Tl3CrCl5 (C2/c, no. 15) by r²SCAN+U+rVV10 => site magnetic moment (max.) 3.43 Bohr magnetons, saturation magnetic polarisation Js 0.00 T, ferromagnetic stabilization energy relative to the lowest competing magnetic order -5 meV per magnetic atom
NaIrTe2 (R-3m, no. 166) by r²SCAN+rVV10 => theoretical VBM–CBM gap 0.86 eV
C3H7O3Br (P1, no. 1) by r²SCAN => ρ 1.71 g/cm^3, ΔE vs. competing phases 358 meV atom⁻¹, cohesion energy 3.89 eV atom⁻¹
mercury tungstate (HgWO4) (C2/c, no. 15) by HSE06 => volume 14.0 A^3/atom [measured: volume 13.47 Å³/atom (295 K, diffraction)]
SrMg2 Laves phase by r²SCAN => α_sol (flat surface) 24 %, plasmonic quality factor −ε1/ε2 at 633 nm 2.14, reflectivity R(λ = 633 nm) 80 %, visible light transmission (VLT) at 10 nm film thickness 47 %, ΔR between polarizations at 633 nm 4 points
zinc oxide (ZnO), external pressure of 6 GPa by PBEsol => volume 11.4 A^3/atom [measured: ZnO (P63mc) at ambient pressure: volume 11.80 Å³/atom (diffraction)]
CsCl-type TaMo by PET-OMAD-S (machine-learned potential) => volume 16.3 A^3/atom
Ca3AgAl5 (P-3m1, no. 164) by anisotropic Eliashberg theory in r²SCAN => anisotropic Eliashberg Tc (r2SCAN) 0.2 K